DFT results

r²SCAN+D3(BJ) gives gallium(II) sulfide (P6_3/mmc) a density of states within about 0.2 eV of the Fermi level of 0.265 states/eV per atom, a mean Fermi velocity of 8.816 10⁵ m/s and an energy relative to the R3m structure of 370.1 meV/atom. r²SCAN+U predicts that Cl6Cr2Na (C2/m) has a nearest neighbours (Cr–Cl) of 2.37 Å and a nearest neighbours (Na–Cl) of 2.80 Å. DFT (r2SCAN) gives neutral V_B in AlB2-type magnesium diboride (P6/mmm) (B-rich growth conditions) a unrelaxed formation energy of 2.62 eV. DFT (r2SCAN) predicts that RbLiO (Pnma) has an elastic constant (C44) of 3.3 GPa, an elastic constant (C55) of 15.9 GPa and an elastic constant (C66) of 8.7 GPa. PBEsol+DMFT predicts that Ba2Pb4PdPt (Amm2) has a largest lasting moment of a d shell in the paramagnet of 0.011 μB, a largest instantaneous moment of a d shell of 0.634 μB and a mass enhancement of the quasiparticles of 1.002. DFT (r2SCAN) predicts that Ga4SnZn2 (C2/m) has a field gradient Vzz (Zn) of -5.05 ×10²¹ V/m², a field gradient's asymmetry (Zn) of 0.04, a quadrupole coupling size (Zn) of 14.9 MHz, a highest NQR line (Zn) of 4.47 MHz, a field gradient Vzz (Ga) of 4.45 ×10²¹ V/m² and a field gradient's asymmetry (Ga) of 0.06. DFT (r2SCAN) predicts that Ge3Ir4MgY2 (P-4m2) has a wavelength (dip in reflectance) of 570 nm and a reflectance (dip in reflectance) of 45 %. DFT (r2SCAN) gives AsBa2GaPd6 (R-3m) an interband ε2 (0.5 eV) of 26, an interband ε2 (0.75 eV) of 34, an interband ε2 (1 eV) of 34, an interband ε2 (1.25 eV) of 24, an interband ε2 (1.5 eV) of 20 and an interband ε2 (2 eV) of 16. OFR2 predicts that Au4La5YZn2 (I4mm) has a density of states within about 0.4 eV of the Fermi level of 0.878 states/eV per atom. DFT (r2SCAN) gives Co7Ge3Hf4Si3 (R3m) a lattice constant a of 10.90 Å and a lattice constant c of 6.689 Å. r²SCAN+rVV10 predicts that Au2BaF12 (P-4m2) has a distance to the next valence band of 0.00 eV. hybrid DFT (HSE06) gives CaF2Sr (R-3m) a density of states within about 0.2 eV of the Fermi level of 0.162 states/eV per atom and a mean Fermi velocity of 3.367 10⁵ m/s. DFT (r2SCAN) gives Co2FeSb2Sc (Pmn2_1) an energy of formation of -0.31 eV/atom. DFT-LDA gives 4H-tin disulfide (biaxially strained by +3% in the (0001) plane) a volume of 22.3 Å³/atom. DFT (r2SCAN) predicts that Cu2Mg4Pt (R-3m) has a mean Bader basin volume (Mg) of 6.8 Å³, a mean Bader basin volume (Pt) of 31.9 Å³ and a mean Bader basin volume (Cu) of 30.2 Å³. rVV10 gives L21 AlCo2Ti a net moment of 0.25 μB/atom. Experiment gives it a saturation moment per atom of 0.1875 μB (5 K, SQUID magnetometry). PET-OMat-S (machine-learned potential) predicts that InAl3SbAs3 (P3m1) has a shear modulus (Hill average) of 30.23 GPa, a Young's modulus (Hill average) of 76.74 GPa, an elastic constant C11 of 97.68 GPa, an elastic constant C12 of 37.59 GPa, an elastic constant C13 of 28.68 GPa and an elastic constant C33 of 114.2 GPa. HSE06 + spin-orbit coupling predicts that an AlAs0.8125P0.1875/GaAs0.5625P0.4375 heterostructure, (001) orientation, at the in-plane lattice constant of GaAs has an electron barrier from the first layer into the second of 0.236 eV, a hole barrier from the first layer into the second of -0.523 eV, a theoretical first layer's gap of 1.959 eV and a theoretical second layer's gap of 1.672 eV. r²SCAN+rVV10 with HSE06 band edges predicts that F on Se's site in Ge2SeS (Pmc21) has a zero phonon line (hole capture at charge -1) of 0.88 eV, a relaxation energy (hole capture at charge -1) of 0.30 eV, a mean phonon energy (hole capture at charge -1) of 16 meV, a lower bound on the Huang Rhys factor (hole capture at charge -1) of 18.6, a classical barrier to nonradiative capture (hole capture at charge -1) of 0.29 eV and an emission peak if radiative (hole capture at charge -1) of 0.58 eV. DFT (r2SCAN) gives AuHfN (Pmmn) a width of hyperbolic range of 0.34 eV and a mean interband ε2 from 800 to 2500 nm of 20. r²SCAN with HSE06's shift predicts that a-As–Sb–Te (35 at.% As, 6 at.% Sb and 59 at.% Te) (remark: a learned potential made the glass) has a refractive index at 1550 nm of 4.819. DFT (r2SCAN) gives thallium tetrafluoroaluminate (C2/c) a nearest neighbours (Al–F) of 1.77 Å and a nearest neighbours (Tl–F) of 2.68 Å. SevenNet-l3i5 (machine-learned potential) gives CdSSe3Sn3 (R3m) a bulk modulus of 28 GPa. DFT (r2SCAN) predicts that (NH4)2NaInF6 (Fm-3m) has a gap slope with pressure of 90.1 meV/GPa, a theoretical gap slope with log volume of -4.57 eV, a theoretical least direct gap slope with log volume of -4.80 eV and a hydrostatic bulk modulus of 50.8 GPa. DFT-LDA predicts that AgCuIn2S4 (C2) (remark: doubtful: it includes the strain energy of another functional's geometry) has an energy relative to the I-42m order of 1.126 meV/atom. DFT (r2SCAN) gives Cd5ZnSe2Te4 (P3m1) a lowest optical phonon at the zone centre (negative if imaginary) of 19.45 cm⁻¹. DFT (r2SCAN) predicts that Al5P3S3 (Pmm2) (at T = 300 K) has a median free path (heat carriers) of 150 nm, a median speed (heat carriers) of 3.3 km/s and a median lifetime (heat carriers) of 41 ps. DFT (PBE) predicts that rhombohedral antimony has an isotropic shear modulus of 23.7 GPa, an isotropic Young's modulus of 57.8 GPa, an isotropic Poisson's ratio of 0.218, an elastic constant C11 of 89.4 GPa, an elastic constant C12 of 22.9 GPa and an elastic constant C13 of 19.7 GPa. In experiments on Sb (R-3m), the shear modulus is 21 GPa (polycrystal), the Young's modulus is 77.9 GPa (298 K), the Poisson's ratio is 0.33 (rhombohedral, polycrystal, derived from measured elastic moduli), the C11 is 101.3 GPa (single crystal, 295 K), the C12 is 34.5 GPa (single crystal, 295 K) and the C13 is 26.4 GPa (single crystal, 298 K). r²SCAN+rVV10 predicts that AsBiHg (R3m) has a colour CIELAB (L*) of 79, a colour CIELAB (a*) of -4, a colour CIELAB (b*) of -4 and a colour CIELAB (C*) of 6. DFT (r2SCAN) predicts that TiMoPt2 (P4/mmm) has a colour CIELAB (L*) of 82, a colour CIELAB (a*) of 2, a colour CIELAB (b*) of -1 and a colour CIELAB (C*) of 2. DFT (r2SCAN) predicts that Mg3ZrO5 (Cmcm) has an energy of formation of -3.16 eV/atom. r²SCAN+U gives Ag2F4Ni (Pbam) (at T = 300 K) a lattice thermal conductivity of 1.4 W/(m K), an isotopically pure lattice thermal conductivity of 1.4 W/(m K), a lattice thermal conductivity in 100 nm grains of 1.3 W/(m K), a lattice thermal diffusivity of 0.48 mm²/s, an isochoric heat capacity of 2.89 MJ/(m³ K) and a heat capacity weighted anharmonic linewidth percent of frequency of 7.8.